compound  space group  case  experiment  theory  remark  result
galena (PbS)  -  orthorhombic Pmmn starting cell  Grüneisen parameter 1.94 (derived from expansion, compressibility and heat capacity)  DFT (PBEsol)  doubtful  Grüneisen parameter at 300 K 2.235
CaZnTi2O6  #137  -  -  r2SCAN with independent particles and HSE06's gap, at long wavelengths  -  IPA birefringence Δn(0) in the static limit 0.020; static refractive index in the independent-particle approximation 2.29
Nb2CP MAX phase  -  -  -  DFT (PBE)  -  formation energy per atom -0.81 eV/atom
graphite (C)  P63/mmc  sheet, 1 layer  -  rev-vdW-DF2  -  energy of cleavage 0.39 J/m2
FeNiSi2  R3  -  -  DFT (r2SCAN)  -  volume 10.8 Å³ per atom
CsLaSe2  #166  -  -  r2SCAN+rVV10  -  formation energy per atom -2.10 eV/atom
O3-NaScO2  R-3m  -  -  evGW0  -  theoretical energy band gap 7.37 eV
Gd2Co17  R-3m  -  saturation moment per atom 0.721 μB (Th2Zn17 type, 4.2 K)  DFT (r2SCAN)  -  net magnetic moment μ 0.75 μ_B/atom
B3 AlP  -  strained +2.25% in shear between [001] and [110]  unstrained AlP (zincblende, F-43m): thermal conductivity 90 W/(m K) (298 K)  DFT (PBEsol)  -  lowest Γ-point phonon frequency excluding acoustic modes (imaginary reported as negative) 432.3 cm⁻¹; lattice thermal conductivity at 300 K, averaged over x, y and z 85.22 W m-1 K-1; mean κ_lat of the monoisotopic crystal at T = 300 K 85.22 W m-1 K-1
LiAu3Pb3Bi  #186  -  -  DFT (r2SCAN)  -  theoretical density 11.55 g cm⁻³; cohesive energy Ec 2.98 eV/atom; electronic density of states at the Fermi level N(EF) 0.38 per eV per atom
Ta2AsP  Imm2  neutral P-on-As antisite, 36-atom cell  -  DFT (PBEsol)  -  average displacement of first-nearest-neighbor atoms away from the defect site -0.045 angstrom; largest displacement magnitude among host-lattice atoms 0.047 angstrom
NaZrS2  #194  -  -  DFT (PBE)  -  theoretical density 3.71 g cm⁻³; energy relative to competing phases 6 meV/atom; cohesive energy Ec 4.87 eV/atom; electronic density of states at the Fermi level N(EF) 0.45 per eV per atom
ZrO2: monoclinic ZrO2 with 1 Nb added, and 1 O and 1 Zr removed, in charge state +1, structure 3b37d9  -  -  -  DFT (r2SCAN)  -  energy relative to the initial configuration -0.65 eV
CuCrO4  Cmcm  -  -  hybrid DFT (HSE06)  -  theoretical energy band gap 2.72 eV
(110)-oriented Heusler LiAg2Sn surface  #225  6.9 Å thin film  -  DFT (PBEsol)  -  surface formation energy 0.82 J/m2
delafossite CuGaO2  #166  ε_biax = -1.2% in the (0001) plane  -  DFT (PBEsol)  -  (0001) out-of-plane strain 0.517 %
Ba2GdCl7  #14  -  -  r2SCAN+rVV10  -  formation energy per atom -2.91 eV/atom
defect chalcopyrite CdIn2Te4  I-4  -  band gap 1.26 eV  hybrid DFT (HSE06)  -  theoretical energy band gap 1.69 eV
Li7O2BrCl2  #139  -  -  DFT (r2SCAN)  -  static dielectric constant ε0 17.6
Ag2BC2  #139  with the lattice vectors of Sc2BC2  -  DFT (PBEsol)  -  average nearest-neighbor distance 1.781 angstrom; mean bond length between the Ag site and its 5 nearest neighbours 2.324 angstrom
Na2CaCdAs2  Pmc21  -  -  HSE06 with spin-orbit coupling  -  HSE06 Rashba coefficient αR at the VBM 0.98 eV Å; overall uniaxial spin fraction at the conduction band minimum in HSE06 61 %; difference between the minimum direct gap and the fundamental gap (HSE06+SOC) 0.00 eV; overall proportion of VBM spin polarization along one axis from HSE06 100 %; HSE06 VBM valley splitting 0.000 meV
CaCl2  #137  -  -  r2SCAN+rVV10  -  net magnetic moment μ 0.00 μ_B/atom
hexagonal diamond Si  #194  -  Si (Fd-3m): Poisson's ratio 0.28 (298 K), longitudinal speed of sound 8.95 km/s (298 K, isotropic average from elastic moduli); Si (cubic, Fd-3m): Knoop hardness 1150 kgf/mm² (298 K), transverse speed of sound 5.3 km/s  DFT (PBEsol)  -  elastic tensor component C33 211.9 GPa; elastic tensor component C44 47.20 GPa; Poisson's ratio (Hill) 0.233; empirical Vickers hardness estimate 9.180 GPa; isotropic aggregate VP 8.654 km/s; polycrystalline transverse sound velocity 5.107 km/s
B2C2N  #166  -  -  DFT (r2SCAN)  -  volume 6.1 Å³ per atom
AgCdTeI  #160  -  -  r2SCAN+rVV10  -  hole effective mass in the heaviest direction 1.06 mₑ; splitting between the top two valence bands at the VBM 0.00 eV; smallest vertical gap to the next band up among states near the conduction band edge 1.24 eV; minimum energy spacing between the highest and second-highest valence bands near the band edge 0.00 eV; energy of the lowest opposite-spin conduction state above the conduction band minimum 0.00 eV; depth of the highest opposite-spin valence state below the valence band maximum 0.00 eV
Ti2CCl2  #164  -  -  DFT (r2SCAN)  -  net magnetic moment μ 0.00 μ_B/atom
wolframite InTaO4  #13  -  -  r2SCAN+U  -  theoretical density 8.23 g cm⁻³; energy relative to competing phases -58 meV/atom
3-fold VO beside the dopant in Si-doped polar HfO2 with Δμ(O) = −2 eV  -  -  -  VASP (PBEsol, Makov-Payne)  -  thermal ionization energy of the first trapped electron 1.32 eV; relaxation energy E_rel of the first electron 1.33 eV; optical ionisation energy of the first captured electron 2.65 eV; U_eff -0.492 eV; binding energy 1.06 eV
Mn3Ni4As3  #119  -  -  DFT (r2SCAN)  -  maximum atomic magnetic moment μ_max 3.84 μ_B; magnetisation μ0M 1.03 T; absolute value of the spin polarization at EF 29 %; energy gain of the FM state over the most stable alternative spin configuration 95 meV per magnetic atom
Sr3AsN  Pnma  -  -  DFT (PBE)  -  net magnetic moment μ 0.00 μ_B/atom
GeBiSbTe4  Pm  sheet, 1 layer  bulk GeBiSbTe4 (trigonal, R-3m): band gap 0.2 eV  rev-vdW-DF2  -  theoretical Eg^dir 0.584 eV
Rb2Ni5Se5  #87  double counting: fixed, kelvin: 600  -  PBEsol+DMFT at 600 K with a fixed double counting, paramagnetic  -  DMFT bandgap Eg in the PM phase 0.0 eV; correlation-induced mass enhancement calculated with DMFT 1.8; γ per formula unit (DMFT) 72.3 mJ/(mol K²); largest long-lived local moment of the paramagnet along a single axis from dynamical mean-field theory 0.3 μ_B; maximum DMFT instantaneous local moment √⟨m_z²⟩ 1.08 μ_B